Q: What does r2SCAN give for tetragonal BaY₂H₆ (#139)?
A: The computed bandgap energy is 0.00 eV.

Q: What does PBE give for orthorhombic ErNiGe₂ (#71)?
A: The ρ_calc is 8.77 g/cm^3, the energy above the lowest-energy combination of other phases is -27 meV/atom and the Fermi-level density of states is 0.39 per eV per atom.

Task: estimate the r2SCAN+rVV10 result for trigonal Cs₂Ge₂Br₃Cl₃ (#156).
Answer: ρ_calc 3.67 g/cm^3, energy above the lowest-energy combination of other phases 42 meV/atom and E_coh per atom 3.18 eV atom⁻¹

Task: estimate the PET-OMAD-S (machine-learned potential) result for Ge3Si (P-4m2).
Answer: incompressibility 70 GPa

Q: What does LDA give for a Ni_Co⁰ center (site 2 of 2) in triclinic Co₄NiSi₁₀ (#2) (simulation box of 30 atoms)?
A: The N(E) within ~0.4 eV of E_F is 0.264 states/eV per atom.

Task: estimate the PBEsol result for rhombohedral AgAl₆ (#148).
Answer: average volume per atom 16.3 Å³/atom

When unstrained AlN (P63mc) is measured, the volume is 10.43 Å³/atom (diffraction).
Task: estimate the MEAM (force field) result for wurtzite AlN (#186) (ε_biax = +2% in the (0001) plane).
Answer: average volume per atom 10.6 Å³/atom

When Sn (grey, Fd-3m) is measured, the formation enthalpy is -2.1 kJ/mol (relative to white Sn).
Task: estimate the r2SCAN result for face-centered cubic Sn.
Answer: ΔH_f 0.25 eV atom⁻¹